DFT results

CdGa$_{2}$Te$_{4}$ (space group P$\bar{4}$2m) by HLE16 (remark: doubtful) => mean electronic relative permittivity 7.234, long-wavelength refractive index (mean over directions) 2.690; vs experiment: CdGa2Te4 (I-4): refractive index 3 (spectroscopic ellipsometry)
Ca$_{3}$PClI$_{2}$ (space group P4/mmm) by DFT-PBEsol (remark: doubtful) => mean electronic relative permittivity 5.736, long-wavelength refractive index (mean over directions) 2.395
Sr$_{2}$Ca$_{4}$TeS$_{5}$ (space group C2) by DFT-PBEsol => mean electronic relative permittivity 5.413, long-wavelength refractive index (mean over directions) 2.327
Sc$_{3}$CuO$_{6}$ (space group P$\bar{1}$) by DFT-r2SCAN (remark: doubtful) => mean electronic relative permittivity 6.071, long-wavelength refractive index (mean over directions) 2.464
chalcopyrite LiGaSe$_{2}$ by DFT-r2SCAN => mean electronic relative permittivity 5.331, long-wavelength refractive index (mean over directions) 2.309, birefringence (extraordinary less ordinary index) 0.085
Ag$_{2}$Au$_{2}$SnPbO$_{4}$ (space group C2), biaxial ε$_{∥}$ = -0.5%, (001) plane by DFT-PBEsol (remark: doubtful) => mean electronic relative permittivity 9.813, long-wavelength refractive index (mean over directions) 3.132
K2ThSnSe2S2 (space group P2/m) by DFT-r2SCAN => mean electronic relative permittivity 5.680, long-wavelength refractive index (mean over directions) 2.383
Al$_{4}$SiGe$_{3}$P$_{4}$ (space group Cm) by DFT-PBEsol (remark: doubtful) => mean electronic relative permittivity 11.11, long-wavelength refractive index (mean over directions) 3.333
rock-salt CsF (space group Fm-3m) by DFT (LDA) => mean electronic relative permittivity 2.529, long-wavelength refractive index (mean over directions) 1.590, birefringence (extraordinary less ordinary index) 0.000; vs experiment: electronic permittivity 2.16 (293 K), refractive index 1.478 (at 589.3 nm, immersion method)
SrAgO$_{2}$ (space group C2/m), +2.4% axial strain along [001] at fixed cross-section by DFT-r2SCAN (remark: doubtful) => mean electronic relative permittivity 8.968, long-wavelength refractive index (mean over directions) 2.995
Sc$_{2}$PbTiO$_{6}$ (space group R3), ε$_{biax}$ = +3.6% in the (0001) plane, all other strains zero by SOGGA => mean electronic relative permittivity 6.182, long-wavelength refractive index (mean over directions) 2.486, birefringence (extraordinary less ordinary index) -0.134
KInCl3 (space group R3) by DFT-PBEsol => mean electronic relative permittivity 3.542, long-wavelength refractive index (mean over directions) 1.882
HfThCl$_{8}$ (space group I$\bar{4}$m2), biaxial ε$_{∥}$ = +1%, (110) plane by GAM => mean electronic relative permittivity 3.938, long-wavelength refractive index (mean over directions) 1.984
K$_{2}$CdSnI$_{6}$ (space group R3) by HLE16 => mean electronic relative permittivity 4.015, long-wavelength refractive index (mean over directions) 2.004
Ir$_{4}$As$_{4}$TeSe$_{3}$ (space group R3) by DFT-r2SCAN => mean electronic relative permittivity 15.83, long-wavelength refractive index (mean over directions) 3.978
Ba4Ge2SeS7 (space group P1) by DFT-PBEsol => mean electronic relative permittivity 5.502, long-wavelength refractive index (mean over directions) 2.346